Simulation summary

HfTi2Ga4 [Immm] / hybrid DFT (HSE06) / average DOS within approximately ±0.2 eV of the Fermi level 0.354 states/eV per atom
Cs2HfCl4Br2 [C2/m], +3% biaxial strain in the (100) plane / DFT-PBEsol / minimum optical phonon frequency ω<sub>min</sub> at the Γ point (imaginary modes negative) 33.10 1/cm / mean high-frequency relative permittivity 3.113 / directionally averaged long-wavelength refractive index 1.764
PdAl2 [Fm-3m], +6.75% shear strain between [110] and [001] / DFT (r2SCAN) / minimum optical phonon frequency ω<sub>min</sub> at the Γ point (imaginary modes negative) 229.4 1/cm
Ge<sub>3</sub>SSe<sub>2</sub> [C2/m], electron transport / HSE06 with spin–orbit coupling / thermoelectric power at 300 K and a carrier density of 1e+18 cm⁻³ -336 uV/K / thermoelectric power at 300 K and a carrier density of 1e+19 cm⁻³ -183 uV/K / thermoelectric power at 300 K and a carrier density of 1e+20 cm⁻³ -90 uV/K / thermoelectric power at 300 K and a carrier density of 1e+21 cm⁻³ -29 uV/K
Ga<sub>7</sub>Mn<sub>5</sub>Sc [Imm2] / DFT (r2SCAN) / largest sphere-integrated spin magnetisation 3.52 Bohr magnetons
Sc<sub>5</sub>SiTe<sub>4</sub> [I4/m] / r2SCAN+rVV10 / E<sub>f</sub> -1.26 eV per atom
A15 Nb<sub>3</sub>Te / r2SCAN, intrinsic part, bands filled at 300 K / σ<sub>SH</sub> (r2SCAN, spin ∥ spin current) 0 ħ/e S/cm / spin Hall conductivity (r2SCAN) -258 ħ/e S/cm
C<sub>4</sub>GaV<sub>8</sub> [C2/m] / DFT (r2SCAN) / real permittivity ε′ at 633 nm 2.1 / ε<sub>2</sub> at 633 nm 23
AlLa<sub>2</sub>Ni<sub>4</sub>Si<sub>3</sub> [P4mm] / DFT (r2SCAN) / B<sub>0</sub> 113 GPa
gamma-GeMg<sub>2</sub>O<sub>4</sub>, -1% (001) biaxial strain / DFT (r2SCAN) (remark: without LO-TO splitting) / ω<sub>max</sub>(Γ) 783 1/cm; vs lab value: unstrained GeMg2O4 (Fd-3m): highest zone-centre phonon = 777 cm⁻¹ (powder, Raman)
CsLaIn2Cl6 [R3] / r2SCAN with spin–orbit coupling / r²SCAN energy gap with spin-orbit interaction 3.44 eV
Cs<sub>2</sub>F<sub>6</sub>Zr [P-3m1], F<sub>i</sub> / r2SCAN with HSE06 band edges / acceptor ionization energy (0/1-) 4.19 eV / trap depth E<sub>c</sub> − E<sub>t</sub> (0/1-) 5.03 eV
Ag<sub>2</sub>BaP<sub>2</sub>Sr [P-3m1] / r2SCAN+rVV10 / basal-plane hole effective mass 0.15 mₑ / m<sub>h</sub>* (∥ c) 0.91 mₑ
amorphous Ge44Sb5Te28Se23 / r2SCAN with HSE06's shift (remark: a learned potential made the glass) / n (λ = 1550 nm) 4.295
La<sub>2</sub>MgO<sub>6</sub>Ti [P2<sub>1</sub>/c], N<sub>O</sub>, Wyckoff position 4e at (0.26, 0.71, 0.04) / r2SCAN with HSE06 band edges (remark: further charges may be stable) / ZPL of the conduction-band-to-defect transition (initial charge state 0) 3.14 eV / relaxation energy for electron capture in charge state 0 1.02 eV / mean phonon energy ħω for electron capture at q = 0 60 meV / Huang–Rhys factor S (lower bound, electron capture, q = 0) 17.2 / classical NMP barrier (e⁻ capture, initial charge state 0) 1.09 eV / luminescence band maximum for radiative capture of an electron by the defect with charge 0 2.11 eV
Bi<sub>2</sub>O<sub>6</sub>Te [P2<sub>1</sub>/c], Va<sub>Te</sub>, host decomposition products as atomic reservoirs / r2SCAN with HSE06 band edges / defect formation energy at mid-gap 3.29 eV